Computed values

La7Sn3 (space group C2/m) by r²SCAN → energy above the ground-state hull 35 meV atom⁻¹, cohesion energy 4.36 eV per atom, electronic density of states at the Fermi level N(EF) 1.05 per eV per atom, bare Sommerfeld coefficient 24.7 mJ/(mol K²), density 6.81 g/cm³, ΔEf with SOC -0.632 eV per atom
Sr₂CaRh₂ (space group Immm) by r²SCAN → energy above the ground-state hull 59 meV atom⁻¹, cohesion energy 3.55 eV per atom, electronic density of states at the Fermi level N(EF) 0.44 per eV per atom, bare Sommerfeld coefficient 5.15 mJ/(mol K²), density 5.24 g/cm³
LaNi2Ga (space group R-3m) by r²SCAN → energy above the ground-state hull 3 meV atom⁻¹, cohesion energy 4.53 eV per atom, electronic density of states at the Fermi level N(EF) 0.69 per eV per atom, bare Sommerfeld coefficient 6.48 mJ/(mol K²), density 7.43 g/cm³
Sr₂CuAuO₄ (space group P4/mmm) by PBEsol+DMFT → Sommerfeld coefficient 12.144 mJ/(mol K²)
Co₂Ni₅Rh (space group Pbam) by r²SCAN → energy above the ground-state hull 12 meV atom⁻¹, cohesion energy 4.77 eV per atom, electronic density of states at the Fermi level N(EF) 0.77 per eV per atom, bare Sommerfeld coefficient 14.48 mJ/(mol K²), density 9.59 g/cm³
CaPdAl3 (space group Pnma) by r²SCAN → energy above the ground-state hull 54 meV atom⁻¹, cohesion energy 3.98 eV per atom, electronic density of states at the Fermi level N(EF) 0.29 per eV per atom, bare Sommerfeld coefficient 3.45 mJ/(mol K²), density 3.91 g/cm³
Sr₂Pd₄AgGe₃ (space group P4̄m2) by r²SCAN → energy above the ground-state hull 24 meV atom⁻¹, cohesion energy 4.09 eV per atom, electronic density of states at the Fermi level N(EF) 0.45 per eV per atom, bare Sommerfeld coefficient 10.6 mJ/(mol K²), density 7.64 g/cm³
SrPt (space group P63/mmc) by r²SCAN → energy above the ground-state hull 0.0 meV atom⁻¹, cohesion energy 4.64 eV per atom, electronic density of states at the Fermi level N(EF) 0.31 per eV per atom, bare Sommerfeld coefficient 1.44 mJ/(mol K²), density 8.53 g/cm³, ΔEf with SOC -0.844 eV per atom
BaGa₂GeS₆ (space group P1) by r²SCAN → vibrational entropy at 50 K 43 J/(mol K), vibrational entropy at 100 K 113 J/(mol K), vibrational entropy at 200 K 229 J/(mol K), vibrational entropy at 298 K 313 J/(mol K), vibrational entropy at 600 K 478 J/(mol K), vibrational entropy at 1000 K 603 J/(mol K)
AlCl4 (space group C2/m) by r²SCAN+rVV10 → vibrational entropy at 50 K 29.0 J/(mol K), vibrational entropy at 100 K 64.0 J/(mol K), vibrational entropy at 200 K 122.5 J/(mol K), vibrational entropy at 298 K 164.5 J/(mol K), vibrational entropy at 600 K 246.5 J/(mol K), vibrational entropy at 1000 K 309.0 J/(mol K)
InGeO₃ (space group P3̄1m) by r²SCAN → vibrational entropy at 50 K 7.0 J/(mol K), vibrational entropy at 100 K 24.5 J/(mol K), vibrational entropy at 200 K 64.5 J/(mol K), vibrational entropy at 298 K 98.5 J/(mol K), vibrational entropy at 600 K 173.5 J/(mol K), vibrational entropy at 1000 K 234.0 J/(mol K)
MoCr₄In (space group F4̄3m) by PBEsol+DMFT → Sommerfeld coefficient 12.156 mJ/(mol K²)
PdPtNiTe₆ (space group P312) by PBEsol+DMFT → Sommerfeld coefficient 10.710 mJ/(mol K²)
SrSn₃S₄ (space group Pm) by r²SCAN+rVV10 → vibrational entropy at 50 K 46.4 J/(mol K), vibrational entropy at 100 K 118.4 J/(mol K), vibrational entropy at 200 K 228.8 J/(mol K), vibrational entropy at 298 K 302.4 J/(mol K), vibrational entropy at 600 K 438.4 J/(mol K), vibrational entropy at 1000 K 539.2 J/(mol K)
Fe₃Pt (space group Immm) by r²SCAN → energy above the ground-state hull 31 meV atom⁻¹, cohesion energy 5.09 eV per atom, electronic density of states at the Fermi level N(EF) 0.66 per eV per atom, bare Sommerfeld coefficient 6.24 mJ/(mol K²), density 11.66 g/cm³, ΔEf with SOC -0.173 eV per atom
HgAl₂SiSb₄ (space group I4̄2m) by r²SCAN, quasi-harmonic to first order, at constant pressure, with the electrons' part, if any → heat capacity at constant pressure at 300 K (r2SCAN) 185.6 J/(mol K)
NiHfCl₆ (space group P3̄1c) by r²SCAN+U+rVV10 → heat capacity at constant volume (50 K) 57.6 J/(mol K), heat capacity at constant volume (100 K) 119.2 J/(mol K), heat capacity at constant volume (200 K) 169.6 J/(mol K), heat capacity at constant volume (298 K) 184.8 J/(mol K), heat capacity at constant volume (600 K) 196.0 J/(mol K), heat capacity at constant volume (1000 K) 198.4 J/(mol K)
TiNbB₂ (space group Amm2) by PBEsol+DMFT at 600 K with a fixed double counting → minimum of the magnetic-ion character at the VBM and at the CBM (DMFT, 0 if gapless or if the gap is set by a wide band) 0.00 %, electronic heat capacity coefficient by DMFT 4.460 mJ/(mol K²)
wurtzite ZnO (space group P63mc) by r²SCAN → equilibrium volume at 300 K 11.90 Å3/atom, density at 300 K 5.68 g/cm³, static bulk modulus 150 GPa, bulk modulus B at 0 K 146 GPa, bulk modulus B at 300 K 146 GPa, Cp at 300 K 40.2 J/(mol K); vs measured: volume 11.90 Å³/atom (293 K, diffraction), density 5.67 g/cm³ (298 K), bulk modulus 142.6 GPa (zincite, single crystal, 298 K, adiabatic, constant electric field), heat capacity 40.2 J/(mol K) (hexagonal, single crystal)
AuSn₄ with 1/4 of the Au sublattice occupied by Pd and 5/16 of the Sn sublattice by Sb by r²SCAN (remark: it fails the test of stability) → relative formation volume -0.69 %, formation enthalpy -0.0874 eV/atom, reaction energy for formation from competing phases 0.0645 eV/atom
Ta₄Co₃ (space group P6/mmm) by PBEsol+DMFT → Sommerfeld coefficient 18.123 mJ/(mol K²)
fluorite-type CoSi2 (space group Fm-3m) by r²SCAN → ΔSC 0.060 meV, London penetration depth λL 36 nm, coherence length ξ 2000 nm, renormalized Sommerfeld coefficient γ0(1 + λep) 3.1 mJ/(K² mol of formula units), sum of the spin-up and spin-down DOS at the Fermi energy 0.32 per eV per atom, Drude plasma frequency 6.6 eV; vs measured: Sommerfeld coefficient 3.69 mJ/(mol K²) (low-temperature specific heat), plasma energy 5.8 eV (optical)
LaPtAu₁₁ (space group C2/m) by r²SCAN → energy above the ground-state hull 32 meV atom⁻¹, cohesion energy 3.90 eV per atom, electronic density of states at the Fermi level N(EF) 0.28 per eV per atom, bare Sommerfeld coefficient 8.7 mJ/(mol K²), density 16.68 g/cm³, ΔEf with SOC -0.261 eV per atom
Rh₃Sn (space group I4/mmm) by PBEsol+DMFT → Sommerfeld coefficient 19.236 mJ/(mol K²)
Na3Pb2NpSe6 (space group C2/m) by r²SCAN+rVV10 → cohesion energy 3.72 eV per atom, electronic density of states at the Fermi level N(EF) 0.32 per eV per atom, bare Sommerfeld coefficient 9.1 mJ/(mol K²), density 6.24 g/cm³, ΔEf with SOC -1.117 eV per atom
Y₂Ru₃Al (space group P6₃/mmc) by r²SCAN → energy above the ground-state hull 0.0 meV atom⁻¹, cohesion energy 5.58 eV per atom, electronic density of states at the Fermi level N(EF) 0.61 per eV per atom, bare Sommerfeld coefficient 8.58 mJ/(mol K²), density 7.80 g/cm³
Cu2ZnO4 (space group I41/a) by r²SCAN → heat capacity at constant volume (50 K) 17.5 J/(mol K), heat capacity at constant volume (100 K) 54.6 J/(mol K), heat capacity at constant volume (200 K) 105.0 J/(mol K), heat capacity at constant volume (298 K) 133.0 J/(mol K), heat capacity at constant volume (600 K) 161.7 J/(mol K), heat capacity at constant volume (1000 K) 169.4 J/(mol K)
KNiF₂Cl₂ (space group P4/mmm) by PBEsol+DMFT → Sommerfeld coefficient 29.184 mJ/(mol K²)
Ba₃Pd₉SbP₂ (space group P3̄m1) by r²SCAN → energy above the ground-state hull 110 meV atom⁻¹, cohesion energy 4.18 eV per atom, electronic density of states at the Fermi level N(EF) 0.54 per eV per atom, bare Sommerfeld coefficient 19.2 mJ/(mol K²), density 7.80 g/cm³, ΔEf with SOC -0.691 eV per atom
Ruddlesden-Popper Ba₂ZrO₄ (space group I4/mmm) by harmonic phonons in HSE06 (as a correction to r²SCAN's) → lattice vibrational entropy at 298 K from HSE06 harmonic phonons 196.7 J/(mol K), lattice heat capacity at 298 K from HSE06 harmonic phonons 149.8 J/(mol K), HSE06 ratio of the top to the bottom of the first phonon gap (1 if gapless) 1.08, highest Γ-point phonon frequency without LO-TO splitting (HSE06) 541 1/cm, HSE06 most negative phonon frequency (0 if no imaginary modes) 0 1/cm, lowest zone-center optical phonon frequency (HSE06, imaginary shown as negative) 79 1/cm
ErZn₃ (space group Pnma) by r²SCAN → energy above the ground-state hull 0.0 meV atom⁻¹, electronic density of states at the Fermi level N(EF) 0.40 per eV per atom, bare Sommerfeld coefficient 3.76 mJ/(mol K²), density 8.60 g/cm³
YPd₃S₄ (space group Pm3̄n) by r²SCAN → heat capacity at constant volume (50 K) 56.0 J/(mol K), heat capacity at constant volume (100 K) 112.0 J/(mol K), heat capacity at constant volume (200 K) 164.8 J/(mol K), heat capacity at constant volume (298 K) 182.4 J/(mol K), heat capacity at constant volume (600 K) 195.2 J/(mol K), heat capacity at constant volume (1000 K) 197.6 J/(mol K)